Calculated properties

[harmonic phonons (r²SCAN+U, with PBEsol+U's Born charges)] ilmenite nickel titanium trioxide (NiTiO3) (R-3): ratio of the lowest phonon gap's upper edge to its lower (1 if there is no gap) by r2SCAN+U = 1, zero-point energy by r2SCAN+U = 70.4 meV per atom, vibrational entropy at 298 K by r2SCAN+U = 82.0 J/(mol K), harmonic heat capacity at 298 K by r2SCAN+U = 93.5 J/(mol K); vs observed: standard entropy = 85.8 J/(mol K) (298 K), heat capacity = 99.25 J/(mol K) (298 K)
[harmonic phonons (r²SCAN+U, with PBEsol+U's Born charges)] CoNiLi2O4 (P2/c): ratio of the lowest phonon gap's upper edge to its lower (1 if there is no gap) by r2SCAN+U = 1, zero-point energy by r2SCAN+U = 75.5 meV per atom, vibrational entropy at 298 K by r2SCAN+U = 111.2 J/(mol K), harmonic heat capacity at 298 K by r2SCAN+U = 144.8 J/(mol K)
[r²SCAN+U, harmonic] triiron tetraoxide (Fe3O4) (I41/amd): ratio of the lowest phonon gap's upper edge to its lower (1 if there is no gap) by r2SCAN+U = 1.03, zero-point energy by r2SCAN+U = 63.5 meV per atom, vibrational entropy at 298 K by r2SCAN+U = 131.6 J/(mol K); vs observed: Fe3O4 (Fd-3m): standard entropy = 146.4 J/(mol K) (298.15 K, evaluated compilation)
[r²SCAN+U, harmonic] cadmium pyrovanadate (Cd2V2O7) (P-31m): ratio of the lowest phonon gap's upper edge to its lower (1 if there is no gap) by r2SCAN+U = 1.09, zero-point energy by r2SCAN+U = 67.8 meV per atom, vibrational entropy at 298 K by r2SCAN+U = 243 J/(mol K)
[harmonic phonons (r²SCAN+U, with PBEsol+U's Born charges)] spinel zinc iron oxide (ZnFe2O4): ratio of the lowest phonon gap's upper edge to its lower (1 if there is no gap) by r2SCAN+U = 1, zero-point energy by r2SCAN+U = 65.1 meV per atom, vibrational entropy at 298 K by r2SCAN+U = 127.4 J/(mol K), harmonic heat capacity at 298 K by r2SCAN+U = 135.8 J/(mol K); vs observed: standard entropy = 150.7 J/(mol K) (298.15 K, evaluated compilation), heat capacity = 34.17 cal/(mol K) (normal spinel, 298.15 K, quenched sample)
[harmonic phonons (r²SCAN+U, with PBE+U+D3's Born charges)] MnBeF4 (I-42m): ratio of the lowest phonon gap's upper edge to its lower (1 if there is no gap) by r2SCAN+U = 1.23, zero-point energy by r2SCAN+U = 66.6 meV per atom, vibrational entropy at 298 K by r2SCAN+U = 127.2 J/(mol K), harmonic heat capacity at 298 K by r2SCAN+U = 114.6 J/(mol K)
[harmonic phonons (r²SCAN+U, with PBEsol+U's Born charges)] monoclinic lithium manganese dioxide (LiMnO2): ratio of the lowest phonon gap's upper edge to its lower (1 if there is no gap) by r2SCAN+U = 1, zero-point energy by r2SCAN+U = 67.2 meV per atom, vibrational entropy at 298 K by r2SCAN+U = 69.2 J/(mol K), harmonic heat capacity at 298 K by r2SCAN+U = 76.4 J/(mol K)
[harmonic phonons (r²SCAN+U, with PBEsol+U's Born charges)] iron difluoride (FeF2) (Pbca): ratio of the lowest phonon gap's upper edge to its lower (1 if there is no gap) by r2SCAN+U = 1, zero-point energy by r2SCAN+U = 47.6 meV per atom, vibrational entropy at 298 K by r2SCAN+U = 72.0 J/(mol K), harmonic heat capacity at 298 K by r2SCAN+U = 65.1 J/(mol K); vs observed: FeF2 (P42/mnm): heat capacity = 68.1 J/(mol K) (298 K); FeF2 (tetragonal, P42/mnm): standard entropy = 87 J/(mol K) (298 K)